CoF2 (P42/mnm) by r²SCAN+U → heat capacity per unit mass at constant volume and 298 K 0.658 J/g·K
WTaAl₁₀ (P312, trigonal) by r2SCAN → near-Fermi-level density of states (DOS, window half-width ≈ 0.4 eV) 0.349 states/eV per atom
TiNb₂PtCu₆ (P4mm, tetragonal) by PET-OMat-S (machine-learned potential) → heat of formation -0.07 eV/atom
CeCrTiO₆ (P4₂nm, tetragonal) by HSE06 → calculated energy band gap 1.70 eV
rutile iridium oxide, ε_[001] = +3%, uniaxial by SevenNet-0 (machine-learned potential) → volume 11.0 Å3/atom [lab value: unstrained IrO2 (P42/mnm): volume = 10.68 Å³/atom (diffraction)]
ScNi₄Zn (F4̄3m, cubic) by PBEsol → lowest optical phonon frequency at Γ (imaginary shown as negative) 106.1 cm^-1, λ 0.197, 300 K electron mean free path 7.869 nm
beta-Ga2O3 (C2/m), Zr on Ga's site next to Zr on Ga's site by HSE06 → magnetic moment (q = +2) 0 μ_B
TaW5 (Cmmm) by PET-OMat-S (machine-learned potential) → heat of formation -0.07 eV/atom
Sr(OH)Cl·4H₂O (P1̄, triclinic) by HSE06 → clamped-ion dielectric permittivity ε(∞) 2.37, refractive index 1.54, optical anisotropy Δn 0.028, below-gap reflectance 0.045, electronic contribution to the polarizability 11.6 Å³ per formula unit
double perovskite calcium magnesium tungstate, point defect V_{W} by r²SCAN with HSE06 band edges (remark: further charges may be stable) → transition level ε(+4/+3) measured down from the CBM 4.17 eV, transition level ε(+3/+2) measured from the VBM 1.17 eV, transition level ε(+3/+2) measured down from the CBM 3.68 eV, transition level ε(+2/0) measured from the VBM 2.24 eV, transition level ε(+2/0) measured down from the CBM 2.61 eV
Pb2WO5 (C2/m) by r2SCAN → vibrational Helmholtz energy A_vib at 50 K 54 meV atom⁻¹, vibrational Helmholtz energy A_vib at 100 K 49 meV atom⁻¹, vibrational Helmholtz energy A_vib at 200 K 30 meV atom⁻¹, vibrational Helmholtz energy A_vib at 298 K 2 meV atom⁻¹, vibrational Helmholtz energy A_vib at 600 K -122 meV atom⁻¹, vibrational Helmholtz energy A_vib at 1000 K -341 meV atom⁻¹
LiTl₃Pu₂S₆ (C2/m, monoclinic) by r²SCAN+rVV10 → m_e* (9° from [100]) 3.9 m_0, effective electron mass at 9° to the ab-plane normal 41 m_0
Ti3RhNi2 (P4/mmm) by r2SCAN → lowest optical phonon frequency at Γ (imaginary shown as negative) 66.84 cm^-1
W3Ag (Immm) by PET-OMat-S (machine-learned potential) → heat of formation 0.56 eV/atom
LaCu₂Ge₂ (I4/mmm, tetragonal) by r²SCAN+rVV10+SOC → volume 17.9 Å3/atom
Ti₄RuGe (Cmmm, orthorhombic) by r2SCAN → heat of formation -0.42 eV/atom